Formula  Space group  System  Method  Calculated band gap [eV]  measured
tetragonal PdNi3Nb4Hf4  I4mm, No. 107  -  DFT-HSE06  0.00  -
hexagonal LuFrTe2  P63/mmc, No. 194  -  DD-r2SCANH  2.50  -
Cd3Zn3SeTe5  P3m1  at 2 GPa  r2SCAN0  2.12  -
rhombohedral BiAlO3  R3c  -  DFT-HSE06  4.06  -
trigonal GaBiTeO6  P-31c, No. 163  -  DFT-HSE06  3.53  GaBiTeO6 (P312): band gap 3.49 eV (298 K, UV-vis diffuse reflectance)
tetragonal Al2Ir2NiFeZr2  P-4m2, No. 115  -  DFT-r2SCAN  0.00  -
monoclinic Np2ThRb3S6  C2/m, No. 12  -  DFT-HSE06  0.00  -
ScBiIn2O6  P-6m2  -  DFT-HSE06  2.11  -
monoclinic URb2CsO4  C2/m, No. 12  -  r2SCAN+U  2.16  -
trigonal TlK6Br8  P-31m, No. 162  -  DFT-HSE06  0.79  -
hexagonal carborundum (SiC)  P-6m2, No. 187  -3% axial strain in the [0001] direction  GW (G₀W₀@r2SCAN)  2.45  unstrained SiC (phase not stated): band gap 3.0 eV (indirect)
orthorhombic Zn3SSeTe  Imm2, No. 44  -  TPSSh  1.83  -
tetragonal PtNi2  I41/amd, No. 141  -  DFT-HSE06  0.00  -
Ba3Rh2Sn3  Cmcm  -  DFT-r2SCAN  0.00  -
RbCdAlF6  Imma  -  DFT-HSE06  6.75  -
tetragonal Rb2ClBr  P4/mmm, No. 123  -  DFT-r2SCAN  5.14  -